Task: estimate the r²SCAN+SOC result for Sn substituting for Rh in Nb3Rh (Pm-3n) (1 in 8).
Answer: average DOS within approximately ±0.4 eV of the Fermi level 0.848 states/eV per atom

Task: estimate the r²SCAN+rVV10 result for C18H34CoN4O14 (P-1).
Answer: elastic stiffness constant C11 22.3 GPa, elastic stiffness constant C12 10.4 GPa, elastic stiffness constant C13 10.9 GPa, elastic stiffness constant C22 43.5 GPa, elastic stiffness constant C23 16.1 GPa and elastic stiffness constant C33 32.1 GPa

As measured, AlP3O9 (I-43d) has a refractive index of 1.545 (powder, at 589 nm, grain immersion).
Q: What does r²SCAN shifted to the HSE06 gap give for B-type AlP3O9 (P2_1/c, monoclinic)?
A: The zero-frequency electronic refractive index is 1.50, the high-frequency relative permittivity is 2.24, the refractive index n (λ = 589 nm) is 1.50, the birefringence in the long-wavelength limit is 0.009, the birefringence at 589 nm is 0.009 and the constringence is 89.

Q: What does r²SCAN+SOC give for the Ga_Ge defect (next to 6 Te) in Sn2Ge4SeTe5 (Pm, monoclinic) (1-in-8 replacement)?
A: The computed E_gap (HOMO-LUMO) is 0.000 eV.

Task: estimate the r²SCAN+rVV10 with HSE06 band edges result for the Cu_Ta defect in Tl3Cu3Ta2S8 (C2, monoclinic).
Answer: (−3/−4) transition level above the valence band 1.91 eV and (−3/−4) transition level below the conduction band 0.71 eV

Q: What does r²SCAN+rVV10 give for Pd4Au6Po4Te7 (C2/m, monoclinic)?
A: The ρ_calc is 10.94 g cm⁻³, the atomization energy per atom is 3.33 eV atom⁻¹ and the electronic density of states at the Fermi level N(EF) is 0.50 per eV per atom.

Q: What does r²SCAN+rVV10 give for the (010) surface plane of Y2TeS2 (Immm, orthorhombic)?
A: The specific surface energy is 0.56 J/m².

Task: estimate the r²SCAN+rVV10 result for a film of AlB2(0001) on PbCl2(001).
Answer: minimum atom–atom distance between film and substrate 3.00 Å and interface dipole barrier 0.12 eV